PET-MAD-S 1.6 (machine-learned potential) predicts that rhombohedral Mo<sub>2</sub>N<sub>3</sub>Ta (R32, rhombohedral) has a shear modulus (Hill average) of 118.4 GPa, a Young's modulus (Hill average) of 304.6 GPa, a highest zone-centre vibration of the computed cell of 478.2 cm⁻¹, an energy of mixing from MoN and TaN in the P-6m2 structure of 5.821 meV/atom, a Poisson's ratio (Hill average) of 0.286 and a longitudinal speed of sound in a polycrystal of 5.963 km/s.
PET-MAD-S 1.6 (machine-learned potential) predicts that rhombohedral S<sub>2</sub>Te<sub>5</sub>Zn<sub>7</sub> (R3m, rhombohedral) has a shear modulus (Hill average) of 26.47 GPa, a Young's modulus (Hill average) of 68.01 GPa, an elastic constant C11 of 91.41 GPa, an elastic constant C12 of 34.18 GPa, an elastic constant C13 of 29.45 GPa and an elastic constant C33 of 104.7 GPa.
DFT-PBEsol predicts that gamma-MnO<sub>2</sub> (C2/m, monoclinic) (remark: not the ground state) has a shear modulus (Hill average) of 84.98 GPa, a Young's modulus (Hill average) of 217.6 GPa, a largest spin moment on one atom of 2.538 μB, a Poisson's ratio (Hill average) of 0.280, a longitudinal speed of sound in a polycrystal of 7.434 km/s and a transverse speed of sound in a polycrystal of 4.108 km/s. As measured, MnO2 (P42/mnm) has an ordered moment of 2.34 μB (for Mn).
PET-OMat-S+D3(BJ) (machine-learned potential) gives tetragonal BaCsSb (P4/nmm, tetragonal) a shear modulus (Hill average) of 5.87 GPa, a Young's modulus (Hill average) of 15.31 GPa, an elastic constant C11 of 21.55 GPa, an elastic constant C12 of 5.40 GPa, an elastic constant C13 of 9.84 GPa and an elastic constant C33 of 26.67 GPa.
PET-OMat-S (machine-learned potential) predicts that monoclinic Ni<sub>2</sub>Rh<sub>3</sub> (C2/m, monoclinic) has a shear modulus (Hill average) of 106.5 GPa, a Young's modulus (Hill average) of 275.1 GPa, a Poisson's ratio (Hill average) of 0.292, a longitudinal speed of sound in a polycrystal of 5.727 km/s, a transverse speed of sound in a polycrystal of 3.106 km/s and an elastic Debye temperature of 440.9 K.
PET-MAD-S 1.6 (machine-learned potential) gives rhombohedral CdCl<sub>6</sub>Na<sub>2</sub>Sn (R3, rhombohedral) a shear modulus (Hill average) of 9.81 GPa, a Young's modulus (Hill average) of 26.39 GPa, an elastic constant C11 of 40.00 GPa, an elastic constant C12 of 21.74 GPa, an elastic constant C13 of 23.21 GPa and an elastic constant C33 of 39.20 GPa.
DFT-PBEsol predicts that MgCd4O5 (I-4) has a shear modulus (Hill average) of 20.78 GPa, a Young's modulus (Hill average) of 58.57 GPa, an elastic constant C11 of 128.7 GPa, an elastic constant C12 of 91.93 GPa and an elastic constant C13 of 101.8 GPa.
PET-OMat-S (machine-learned potential) gives tetragonal AsGaNi<sub>5</sub> (P4/mmm, tetragonal) a shear modulus (Hill average) of 69.24 GPa, a Young's modulus (Hill average) of 182.9 GPa, an elastic constant C11 of 230.9 GPa, an elastic constant C12 of 126.3 GPa, an elastic constant C13 of 147.5 GPa and an elastic constant C33 of 224.9 GPa.
DFT-PBEsol gives tetragonal CSiSn<sub>8</sub> (I-4, tetragonal) a shear modulus (Hill average) of 29.62 GPa, a Young's modulus (Hill average) of 75.17 GPa, an elastic constant C11 of 86.92 GPa, an elastic constant C12 of 32.69 GPa, an elastic constant C13 of 41.13 GPa and an elastic constant C33 of 84.23 GPa.
PET-OMAD-S (machine-learned potential) gives monoclinic AlN<sub>2</sub>Sc (P2/m, monoclinic) a shear modulus (Hill average) of 155.4 GPa, a Young's modulus (Hill average) of 377.4 GPa, a Poisson's ratio (Hill average) of 0.214, a longitudinal speed of sound in a polycrystal of 10.04 km/s, a transverse speed of sound in a polycrystal of 6.055 km/s and an elastic Debye temperature of 931.8 K.
PET-MAD-S 1.6 (machine-learned potential) predicts that orthorhombic Au<sub>3</sub>Ru (Cmmm, orthorhombic) has a shear modulus (Hill average) of 46.56 GPa, a Young's modulus (Hill average) of 128.1 GPa, a Poisson's ratio (Hill average) of 0.375, a longitudinal speed of sound in a polycrystal of 3.660 km/s, a transverse speed of sound in a polycrystal of 1.636 km/s and an elastic Debye temperature of 215.8 K.